compound  symmetry  system  measured  functional  result
Hf₂Sr₃O₇  Ccce, no. 68  -  -  r2SCAN meta-GGA  computed Eg^dir (with SOC) 4.75 eV
Gd3Tl5  Cmcm  -  -  r2SCAN meta-GGA  average volume of gadolinium atoms by Bader partitioning 20.7 Å^3; average volume of thallium atoms by Bader partitioning 31.1 Å^3
LaScO₃ (lanthanum scandate)  P2₁/m, no. 11  neutral V_La, calculated in a cell of 30 atoms  undoped LaScO3 (Pnma): band gap = 6.0 eV (onset of optical conductivity)  HSE06 hybrid DFT  computed largest energy gap near the Fermi level 2.899 eV; computed energy gap between occupied and unoccupied states 1.786 eV; M_tot per cell 3 μ_B; highest spin magnetic moment among all atomic sites 0.825 μ_B
Y₆C₃S₂  C2/m, no. 12  -  -  r2SCAN meta-GGA  ΔEf -1.2 eV per atom